Electron affinity
- B: 27 kJ/mol
- C: 122 kJ/mol
- N: no stable anion
- O: 141 kJ/mol
- F: 328 kJ/mol
- Ne: no stable anion